First-principles data

| Crystal | Space group | Case | Functional | Remark | Result | lab value |
|---|---|---|---|---|---|---|
| cubic MgCoV<sub>2</sub> | F-43m | - | DFT-PBEsol | doubtful: a reported test of magnetic order or of stability may not show what is said of it | magnetic moment 0.73 μ_B/atom | - |
| orthorhombic CoMo<sub>2</sub>B<sub>2</sub> | Immm | - | DFT-r2SCAN | - | principal EFG component V<sub>zz</sub> at the Mo site 0.31 ×10²¹ V/m²; molybdenum electric field gradient (EFG) asymmetry parameter 0.13; Mo quadrupolar coupling magnitude 0.163 MHz; highest NQR transition frequency for Mo 0.049 MHz; principal EFG component V<sub>zz</sub> at the Co site 3.46 ×10²¹ V/m²; cobalt electric field gradient (EFG) asymmetry parameter 0.85 | - |
| tetragonal HgMgSi<sub>2</sub>P<sub>4</sub> | I-4 | oxygen substituting for phosphorus (OP), in the growth environment that most promotes this defect | r2SCAN with HSE06 band edges | further charges may be stable | defect formation energy E^f for a mid-gap Fermi level 2.27 eV | - |
| TiRh2Cu | Pmmn | - | DFT-r2SCAN | - | real dielectric function ε<sub>1</sub>(633 nm) 11; imaginary part of the dielectric function at 633 nm 23 | - |
| Li2PbF6 | P-31m | - | DFT-PBEsol | - | frequency of the lowest Γ-point optical mode (negative values denote imaginary frequencies) 131.2 cm⁻¹; ε<sub>∞</sub> (isotropic average) 2.601; average lattice thermal conductivity at 300 K 3.195 W/m-K; basal-plane (⊥ c) lattice thermal conductivity at T = 300 K 2.947 W/m-K; c-axis κ<sub>lat</sub> at 300 K 3.693 W/m-K; direction-averaged lattice contribution to the thermal conductivity at 300 K with every element isotopically pure 3.198 W/m-K | - |
| triclinic Ni<sub>15</sub>O<sub>28</sub> | P-1 | - | r2SCAN+U shifted to the HSE06 gap | - | calculated absorption threshold measured from the band-gap energy 0.32 eV; direct absorption onset at α = 10 μm⁻¹ 3.22 eV; optical absorption coefficient for vertical transitions at a wavelength of 589 nm 0.13 per μm; ideal solar cell efficiency η (thickness L = 0.5 μm, direct absorption) 14.1 % | - |
| tetragonal GaInAu<sub>2</sub>S<sub>4</sub> | I-4 | - | DFT-r2SCAN | - | D<sub>calc</sub> 6.48 g/cm3; energy above the convex hull of competing phases 126 meV per atom; energy of cohesion 3.40 eV/atom; DOS at the Fermi level 0.00 per eV per atom | - |
| rhombohedral NbLu<sub>2</sub>NaO<sub>6</sub> | R3 | ordered, space group R3, 75% unlike pairs | DFT-r2SCAN | - | volume per atom 13.0 Å3/atom | - |
| orthorhombic Ru<sub>2</sub>Nb<sub>2</sub>CN<sub>2</sub> | Imm2 | - | DFT-PBEsol | - | frequency of the lowest Γ-point optical mode (negative values denote imaginary frequencies) -145.1 cm⁻¹ | - |
| Rh/SiGe(110) contact | - | - | DFT-r2SCAN | - | γ<sub>int</sub> -4.07 J m-2 | - |
| alpha-dibismuth trimolybdenum dodecaoxide | - | tin substituting for bismuth (SnBi), site multiplicity 4, Wyckoff letter e, coordinates 0.09 0.13 0.42 | r2SCAN with HSE06 band edges | - | luminescence band width at 300 K for capture of a hole by the defect with charge -1 0.57 eV | - |
| I4/mcm CuAl2(101) on I4/mcm Mo5Si3(100) | - | - | r2SCAN+rVV10 | - | interfacial work of separation 3.74 J m-2; shortest film–substrate distance 2.29 Å; interfacial contact potential 0.30 eV | - |
| palmierite (potassium lead sulfate) | - | barium substituting for potassium (BaK), in the growth environment that most promotes this defect | r2SCAN with HSE06 band edges | further charges may be stable | charge-state +1 formation energy (E<sub>F</sub> at the VB maximum) -2.59 eV; charge-state 0 formation energy (E<sub>F</sub> at the VB maximum) 2.40 eV | - |
| monoclinic Ga<sub>3</sub>Rh<sub>2</sub>Ca<sub>2</sub> | C2/m | - | DFT-r2SCAN | - | single-crystal elastic constant C11 93.3 GPa; single-crystal elastic constant C12 50.7 GPa; single-crystal elastic constant C13 46.6 GPa; single-crystal elastic constant C22 149 GPa; single-crystal elastic constant C23 90.3 GPa; single-crystal elastic constant C33 134 GPa | - |
| rhombohedral SrMnC<sub>2</sub>O<sub>6</sub> | R-3 | - | r2SCAN+U | - | single-crystal elastic constant C15 -12.3 GPa | - |
| monoclinic MnMg<sub>5</sub>Se<sub>6</sub> | C2/m | T/K = 300 | DFT-r2SCAN | - | lattice contribution to the thermal conductivity parallel to a 5.0 W/m-K; lattice contribution to the b-axis thermal conductivity 4.8 W/m-K; κ<sub>L</sub> along c 5.0 W/m-K | - |
| trigonal Zn<sub>2</sub>Cd<sub>2</sub>SSe<sub>3</sub> | P3m1 | - | DFT-PBEsol | - | frequency of the lowest Γ-point optical mode (negative values denote imaginary frequencies) 29.02 cm⁻¹ | - |
| Nowotny–Juza lithium zinc nitride | - | r²SCAN-relaxed geometry | G₀W₀@HSE06 | - | calculated VBM–CBM gap 2.37 eV | band gap = 1.91 eV (at an unstated temperature) |
| NaCrSi2O6 | C2/c | neutral Na-on-Cr antisite, 40-atom cell | r2SCAN+rVV10 | - | total spin moment m<sub>s</sub> of the cell 7 μB; largest single-site spin moment (m<sub>max</sub>) 2.249 μB | - |
| monoclinic Cu<sub>12</sub>Mo<sub>3</sub>O<sub>36</sub>S<sub>5</sub> | Pm | - | DFT-r2SCAN | - | distance between the nearest sulfur and oxygen atoms 1.47 Å; distance between the nearest molybdenum and oxygen atoms 1.74 Å; distance between the nearest copper and oxygen atoms 1.87 Å | - |
| non-crystalline O-Na-Si (22.2 at.% Na and 22.2 at.% Si, balance O) | - | chromium substituting for silicon (CrSi), site-averaged | DFT-HSE06 | this method failed its lab check; a learned potential made the glass; HSE06 spreads holes too much in silica; only 2 of 6 sites gave a value | effective on-site correlation energy U at charge +1 1.58 eV | - |
| 2H-tungsten diselenide | P6<sub>3</sub>/mmc | boron substituting for selenium (BSe) | r2SCAN+rVV10 with HSE06 band edges | - | zero-phonon line for electron capture in charge state 0 1.25 eV; relaxation energy for electron capture in charge state 0 0.10 eV; average phonon energy for electron capture in charge state 0 45 meV; lower limit of the Huang-Rhys parameter for electron capture at q = 0 2.2; classical barrier for electron capture by multiphonon emission at a center of charge 0 3.31 eV; emission peak energy for radiative electron capture in charge state 0 1.15 eV | - |
| triclinic V<sub>2</sub>NbAg<sub>2</sub>S<sub>6</sub> | P-1 | - | DFT-HSE06 | - | calculated minimum direct band gap 0.93 eV | - |
| monoclinic Gd<sub>3</sub>Fe<sub>4</sub>CmO<sub>12</sub> | Pm | - | DFT-HSE06 | - | largest absolute integrated magnetization in any Gd atomic sphere 6.87 μB; magnitude of the largest Cm magnetic moment within an atomic sphere 6.40 μB; largest absolute integrated magnetization in any Fe atomic sphere 3.98 μB | - |
| Mn3Cu3Se8 | R-3m | spins 120° order | HISS | - | calculated VBM–CBM gap 0.00 eV | - |
| tetragonal ordered CdTe<sub>0.2</sub>S<sub>0.8</sub>(001) | I-4m2 | outermost layer half a plane of Cd, subsurface S, Cd, S, Cd, S, Cd and S, from the bulk band edges | DFT-HSE06 | - | valence band maximum below the vacuum level 5.57 eV | - |
| cubic GaFe<sub>4</sub>Zr | F-43m | - | DFT-r2SCAN | - | magnetic moment 1.33 μ_B/atom | - |
| monoclinic KLiPO<sub>3</sub>F·H<sub>2</sub>O | P2<sub>1</sub>/c | - | DFT-r2SCAN | - | gravimetric heat capacity at constant volume (298 K) 0.958 J/g·K | - |
| cubic hafnium oxysulfide | P2<sub>1</sub>3 | vacancy on the oxygen sublattice (VO) | r2SCAN with HSE06 band edges | further charges may be stable | free-to-bound emission linewidth at 300 K (electron capture in charge state +2) 0.42 eV | - |
| Si2Te3Se | I-4 | - | DFT-HSE06 | - | calculated VBM–CBM gap 2.44 eV | - |
| tetragonal ZnMoNbTi | P4mm | - | DFT-r2SCAN | - | real dielectric function ε<sub>1</sub>(633 nm) 1.7; imaginary part of the dielectric function at 633 nm 25 | - |
| tetragonal Zn<sub>4</sub>Pt<sub>5</sub>Rh<sub>3</sub> | P4/mmm | - | DFT-r2SCAN | - | volume per atom 14.1 Å3/atom | - |